{"formula": "Sr₂MnAlS₅", "sg": "P1, triclinic", "xc": "r²SCAN", "elastic constant (C45) [GPa]": 0.0, "elastic constant (C46) [GPa]": 2.7, "elastic constant (C56) [GPa]": 0.0}
{"formula": "Li₂SrSe₂", "sg": "P-3m1, trigonal", "xc": "WC", "volume [Å³/atom]": 22.9}
{"formula": "CrGa3", "sg": "I4/mmm", "case": "on the lattice of CrAl3", "xc": "PBEsol+DMFT", "calculated band gap [eV]": 0.00}
{"formula": "C₁₆H₈Cl₃Cu₂N₄S₄Se₄", "sg": "P-1, triclinic", "measured": "volume 14.61 Å³/atom (293 K, diffraction)", "xc": "r²SCAN+rVV10", "volume [Å³/atom]": 14.2}
{"formula": "Sc₆In₂B", "sg": "Fm-3m, cubic", "xc": "r²SCAN", "electrons outside the atoms per formula unit": 0.63}
{"formula": "tetragonal LaOF", "case": "point defect Cl_O, in the growth that favours it most", "xc": "r²SCAN with HSE06 band edges", "formation energy with Fermi level at valence band top (charge +1) [eV]": -2.33, "formation energy with Fermi level at valence band top (charge 0) [eV]": 2.94, "formation energy with Fermi level at valence band top (charge -1) [eV]": 8.46}
{"formula": "K4Ru2OCl10", "sg": "I4/mmm", "xc": "r²SCAN+rVV10", "volume [Å³/atom]": 24.6}
{"formula": "BaCo2In9", "sg": "P6/mmm", "xc": "r²SCAN", "permittivity at 633 nm (ε1)": -1.8, "permittivity at 633 nm (ε2)": 27}
{"formula": "Pd₅InGe", "sg": "P4/mmm, tetragonal", "xc": "r²SCAN", "interband ε2 (0.5 eV)": 15, "interband ε2 (0.75 eV)": 24, "interband ε2 (1 eV)": 44, "interband ε2 (1.25 eV)": 24, "interband ε2 (1.5 eV)": 26, "interband ε2 (2 eV)": 23}
{"formula": "Ti4Cu2Au3C3", "sg": "P63/mmc", "xc": "r²SCAN", "volume [Å³/atom]": 13.2}
{"formula": "AlRhF₆", "sg": "R-3, rhombohedral", "case": "at 300 K", "xc": "r²SCAN", "lattice thermal conductivity (a) [W/(m K)]": 17, "lattice thermal conductivity (b) [W/(m K)]": 17, "lattice thermal conductivity (c) [W/(m K)]": 25}
{"formula": "Li₄Ga₃Si₃O₁₂Cl sodalite", "xc": "HSE", "calculated band gap [eV]": 6.25}